Computed values

InAl3As2Sb2 in #160, +3% equibiaxial strain in (0001) / r2SCAN / strain-induced change in total energy: 19.00 meV/atom / average of the two in-plane principal stresses (tension taken as positive): 3.519 GPa
BaZnAs2O7 in P21/c / r2SCAN / pressure derivative of the band gap: 22.4 meV/GPa / calculated volume deformation potential of the band gap a_V: -1.30 eV / calculated dE_g^dir/d ln V: -1.34 eV / bulk modulus B: 57.9 GPa
La2Ti3O9 in #2, CB electrons / HSE06 + SOC / maximum PF/τ at 300 K: 10 ×10¹⁰ W/(m K² s) / maximum PF/τ at 600 K: 15 ×10¹⁰ W/(m K² s) / maximum PF/τ at 900 K: 17 ×10¹⁰ W/(m K² s)
NaSrRhF6 in #149 / PET-MAD-S 1.6 (machine-learned potential) / VRH shear modulus G: 19.96 GPa / aggregate Young's modulus Y (VRH): 53.64 GPa / elastic stiffness constant C11: 79.95 GPa / elastic stiffness constant C12: 48.36 GPa / elastic stiffness constant C13: 49.08 GPa / elastic stiffness constant C33: 65.80 GPa
Zr3PdAl3Ge2 in #189 / r2SCAN / number of electrons in occupied 4s states per Ge atom: 1.2 / Ge 4s-band center vs. E_F (occupied states): -9.74 eV / number of electrons in occupied 4p states per Ge atom: 3.0 / Ge 4p-band center vs. E_F (occupied states): -3.73 eV
Mg3CdO4 in #31 / r2SCAN / hole effective mass along the c axis: 1.1 mₑ / hole effective mass along [100]: 7.7 mₑ / hole effective mass along the b axis: 11 mₑ
CaSc2Pt3 in #123 / HSE06 / formation enthalpy: -1.3 eV/atom
ThB2O5 in #15 / r2SCAN / shear modulus μ: 37.5 GPa / Young's modulus E: 96.7 GPa / ν: 0.29 / mass density: 5.45 g/cm3 / bulk modulus B: 63.5 GPa / universal anisotropic index: 6.4 [measured: ThB2O5 (monoclinic, C2/m): density 5.53 g/cm³]
B11 TiAg, +1.6% uniaxial strain parallel to [110] / r2SCAN / softest optical mode frequency at q = 0 (negative if unstable): 89.19 cm-1
La6ReO12 in #148 / HSE06 / calculated E_gap: 1.6 eV
Fe2Pt3Ag in #123 / r²SCAN + SOC / MCA constant: 3.24 MJ/m³ / magnetocrystalline anisotropy (MCA): 0.89 meV per magnetic atom / anisotropy field: 8.2 T / dimensionless magnetic hardness (κ): 2.04 / theoretical (BH)_max: 195 kJ/m³ / magnetic polarization J (spin only): 0.99 T
KLi6UO6 in R-3m / r²SCAN+U / energy above hull (E_hull): 0.0 meV/atom / mass density: 4.49 g/cm3
Ti3NiRu2 in P4/mmm / r2SCAN / real part of the dielectric function at 633 nm: 13 / imaginary permittivity ε″ at 633 nm: 28
melt-quenched amorphous Se54Sb27Ge19 / r²SCAN+rVV10 (remark: a learned potential made the glass) / ρ: 5.02 g/cm3
Sr5Ge2N6 in #15 / TASK / calculated difference between the minimum direct gap and the fundamental gap with the TASK functional: 0.11 eV
Ca2InSn3 in Cmmm / r2SCAN / lightness (L*): 88 / CIE 1976 a* coordinate: -2 / color parameter b*: 3 / C* (CIELAB color): 4
Ga4SnSb2Te in #121 / r²SCAN + SOC (remark: The undoped crystal's own electrons and holes change the coefficient by 10 μV/K or more up to 10¹⁸ per cm³ at 600 K and up to 10¹⁹ at 900 K, and the second set's often at heavier doping and lower temperature too. Those values, of which some even have their sign reversed, hang on the gap, and on giving electrons and holes the same relaxation time. r2SCAN usually makes a gap too narrow. HSE06 gives these bands a gap of 0.63 eV) / intrinsic electrical conductivity divided by the relaxation time at 300 K: 0.0056 ×10¹⁸ per Ω m s / intrinsic electrical conductivity divided by the relaxation time at 600 K: 0.16 ×10¹⁸ per Ω m s / intrinsic electrical conductivity divided by the relaxation time at 900 K: 0.78 ×10¹⁸ per Ω m s
NbMoSi4 in #3 / r2SCAN / plasma energy: 2.10 eV / RMS Fermi velocity: 2.89 ×10⁵ m/s / ρλ: 37.1 ×10⁻¹⁶ Ω m² / minimum plasma frequency: 1.81 eV / maximum Drude plasma frequency: 2.23 eV / resistivity–mean free path product along the best axis: 31.9 ×10⁻¹⁶ Ω m²
La3ZnN in #167, (10-11) face, terminated by La over LaZn and, on the other side, terminated by N over La / r²SCAN+rVV10 / mean surface energy γ: 1.24 J m-2 / average of the principal surface stresses (mean of both faces, tension positive): 0.9 N/m
2H-copper aluminum oxide in #194 / GAM / cell volume per atom: 10 Å³/atom [measured: volume 9.99 Å³/atom (diffraction)]
NaAu4In2 in #140 / anisotropic Eliashberg theory in r²SCAN / T_c (anisotropic Eliashberg, r2SCAN): 1.0 K
CuGaSi2O6 in R3, neutral Cu-on-Ga antisite, 40-atom cell / PBEsol+DMFT / maximum dynamically screened moment of a d shell in the paramagnetic state: 0.000 μ_B / largest instantaneous d-shell magnetic moment: 0.128 μ_B
Ca3ZrSi2O9 in #14, fluorine-for-oxygen substitution (F_O), Wyckoff 4e, x = 0.34, y = 0.61, z = 0.02 / r²SCAN with HSE06 band edges / N_unpaired (q = +1): 0.00 / N_unpaired (q = 0): 1 / N_unpaired (q = -1): 0.00
melt-quenched amorphous In2O3–ZnO–WO3 (47.1 mol% In2O3, 33.8 mol% ZnO, 19.1 mol% WO3) / r²SCAN+rVV10 (remark: a learned potential made the glass; this method failed its lab check; its conductivities tend to be low) / 100 K thermal conductivity by the Allen-Feldman (AF) method: 0.418 W/(m K) / 150 K thermal conductivity by the Allen-Feldman (AF) method: 0.544 W/(m K) / 200 K thermal conductivity by the Allen-Feldman (AF) method: 0.631 W/(m K) / 250 K thermal conductivity by the Allen-Feldman (AF) method: 0.690 W/(m K) / 400 K thermal conductivity by the Allen-Feldman (AF) method: 0.781 W/(m K) / 500 K thermal conductivity by the Allen-Feldman (AF) method: 0.808 W/(m K)